[r²SCAN+rVV10] lithium lutetium telluride (Li3Lu2Te4) (space group R-3m): magnetization M = 0.00 μ_B/atom
[DFT-HSE06] strontium magnesium phosphide (Sr2MgP2) (space group Pnma): computed direct gap Eg^dir = 1.92 eV
[DFT-r2SCAN] hafnium platinum silicide (HfPtSi) (space group F-43m): mh* (harmonic average over directions) = 0.421 mₑ
[DFT-r2SCAN] lanthanum manganese ruthenium germanide (La2MnRuGe2) (space group P4/nmm): maximum magnetic moment on an individual atom = 3.87 μB, magnetisation μ0M = 0.00 T, magnitude of the spin polarization at the Fermi level = 0.0 %, energy of the lowest non-ferromagnetic order relative to the ferromagnetic state = -126 meV per magnetic atom
[DFT-PBE] strontium germanide (SrGe2) (space group P6/mmm): average volume per atom = 27.2 Å³/atom [expt.: SrGe2 (P-3m1): volume 25.11 Å³/atom (diffraction)]
[G0W0 with spin-orbit coupling] Ca3Zn2As2H4 (space group I4/mmm): computed band gap = 1.71 eV
[DFT-r2SCAN] MnNi2Zn intermetallic (space group Fm-3m): maximum magnetic moment on an individual atom = 3.63 μB, magnetisation μ0M = 1.22 T, magnitude of the spin polarization at the Fermi level = 26 %, energy of the lowest non-ferromagnetic order relative to the ferromagnetic state = 36 meV per magnetic atom
[DFT-r2SCAN] V2WCN2 (space group P3m1) (remark: without LO-TO splitting): top zone-centre optical mode = 729 cm⁻¹
[r²SCAN+rVV10] ThOTe (space group P4/nmm), spin-restricted: shear modulus = 54.5 GPa, Young modulus = 135 GPa
[HSE06@PBE] LiPN2 (space group I-42d), uniaxial strain ∥ [100]: +2%, transverse dimensions constant: computed minimum vertical band gap = 6.018 eV
[DFT-r2SCAN] Ta2Ni9Bi intermetallic (space group I4/mmm): shear modulus = 77 GPa, Young modulus = 204 GPa
[DFT-HSE06] AlSeCl (space group Pnnm): computed direct gap Eg^dir = 4.76 eV
[r²SCAN+rVV10] LiAgCrO4 (space group R-3), no spin: average volume per atom = 14.1 Å³/atom
[r²SCAN] 10^18 cm⁻³ Zn-doped GaAs from growth at 650 °C and anion share 0.3: log10 of the hole concentration in cm⁻³ = 17.94, dopant supersaturation = -0.831 eV
[DFT-PBEsol] NbRu3Al2 (space group Cmmm), neutral Nb-on-Ru antisite (14-fold site), 24-atom cell: average DOS within approximately ±0.4 eV of the Fermi level = 0.375 states/eV per atom
[PET-OMAD-S (machine-learned potential)] half-Heusler TiNiGe (space group F-43m): shear modulus (VRH average) = 82.63 GPa, aggregate Young's modulus Y (VRH) = 209.2 GPa, stiffness matrix element C11 = 249.9 GPa, stiffness matrix element C12 = 98.47 GPa, stiffness matrix element C44 = 87.61 GPa, ν (Hill average) = 0.266
[DFT-r2SCAN] lead bromide (PbBr6) (space group I4/mmm): ρ_calc = 4.49 g/cm³, cohesive energy per atom = 1.93 eV per atom
[DFT-r2SCAN] lithium magnesium iron hydride (LiMgFeH7) (space group Pmn2_1): ρ_calc = 2.28 g/cm³, energy relative to competing phases = 37 meV/atom, cohesive energy per atom = 2.65 eV per atom
[DFT-r2SCAN] KNa2BO3 (space group Pmmn): ρ_calc = 2.58 g/cm³, energy relative to competing phases = -20 meV/atom, cohesive energy per atom = 4.68 eV per atom
[HSE (33% exact exchange) defect energies in mass action] GaSb, doped with 10^20.1 cm⁻³ Zn, grown at 700 °C with anion share 0.8 and 10^−1 bar of hydrogen, annealed at 400 °C: log10 of the hole concentration in cm⁻³ = 20.10, decimal logarithm of the solubility in atoms per cubic centimetre = 20.58, dopant supersaturation = -0.292 eV
[r²SCAN+rVV10] KPb3SbTe5 (space group R3m): average volume per atom = 35.0 Å³/atom
[r²SCAN+rVV10 fit to orders, mean field] Mn(CN)2 (space group P-43m), transition: Curie: TC^MFA (total-energy mapping) = 422 K
[DFT-r2SCAN] IrPtCu2Zn4 intermetallic (space group P4/mmm): average volume per atom = 13.2 Å³/atom
[rev-vdW-DF2] W3MoSe4Te4 (space group P3m1): average volume per atom = 22.9 Å³/atom